Simulation summary

r2SCAN+U+rVV10 gives MnLiO2 (Cmc21, orthorhombic) a ΔE_f of -2.12 eV atom⁻¹. In experiments on MnLiO2 (Pmmn), the formation enthalpy is -839.4 kJ/mol (powder, 300 K).

r2SCAN gives Be3Li3SiAs2 (P-6m2, hexagonal) a ΔE_f of -0.29 eV atom⁻¹.

r2SCAN+U predicts that PdFe2Li3F12 (Cmm2, orthorhombic) has a ΔE_f of -2.56 eV atom⁻¹.

r2SCAN gives BiTl2NaF6 (Fm-3m, cubic) a ΔE_f of -2.37 eV atom⁻¹.

r2SCAN predicts that Cu2Y2O5 (C2/c, monoclinic) has a ΔE_f of -2.41 eV atom⁻¹. Experiment gives Cu2Y2O5 (Pna21) a formation enthalpy of -2210 kJ/mol, or -2.545 eV/atom (powder, 298.15 K).

r2SCAN predicts that SnMgGeO5 (C2/c, monoclinic) has a ΔE_f of -2.11 eV atom⁻¹.

MACE-MPA-0+D3(BJ) (machine-learned potential) predicts that Sb2SSeTe (R3m) has a ΔE_f of -0.27 eV atom⁻¹.

r2SCAN gives AgLaAs2 (P4/nmm, tetragonal) a ΔE_f of -0.93 eV atom⁻¹.

r2SCAN+rVV10 predicts that NbBa2TlO6 (R-3, rhombohedral) has a ΔE_f of -2.68 eV atom⁻¹.

PBE gives Ga2Ti (I4/mmm, tetragonal) a ΔE_f of -0.21 eV atom⁻¹.

r2SCANh gives TaCs3S4 (Pnma, orthorhombic) a ΔE_f of -1.57 eV atom⁻¹.

HSEsol gives Au2TlCsBr6 (I-4m2, tetragonal) a ΔE_f of -0.71 eV atom⁻¹.

PET-OMAD-S (machine-learned potential) predicts that ordered Sc0.5Ga0.5N (P3m1, trigonal) has a ΔE_f of -1.13 eV atom⁻¹.

r2SCAN predicts that BaC4O4 (P4/mcc, tetragonal) has a ΔE_f of -1.21 eV atom⁻¹.

PBE predicts that Sn2Pt2MnTa (I-42d, tetragonal) has a ΔE_f of -0.39 eV atom⁻¹.

r2SCAN+rVV10 gives SrAg2SiS4 (I-42m, tetragonal) a ΔE_f of -1.02 eV atom⁻¹.

PBE gives MnCdO3 (Pnma, orthorhombic) a ΔE_f of -1.37 eV atom⁻¹.

r2SCAN+D4 gives NBrO3 (Cm, monoclinic) a ΔE_f of -0.06 eV atom⁻¹.

r2SCAN+rVV10 gives Cs2AlBr5 (I4/mcm) a ΔE_f of -1.64 eV atom⁻¹.

r2SCAN+U+rVV10 gives V2PdBr6 (P-31m, trigonal) a ΔE_f of -0.93 eV atom⁻¹.

r2SCAN predicts that InKTe2 (I4/mcm, tetragonal) has a ΔE_f of -0.89 eV atom⁻¹.

r2SCAN predicts that Fe2BaTeSe2 (Pm, monoclinic) has a ΔE_f of -1.00 eV atom⁻¹.

r2SCAN+rVV10 gives PaRbSe3 (P63/mmc, hexagonal) a ΔE_f of -1.53 eV atom⁻¹.

r2SCAN predicts that Fe3VZr2 (P63/mmc, hexagonal) has a ΔE_f of -0.14 eV atom⁻¹.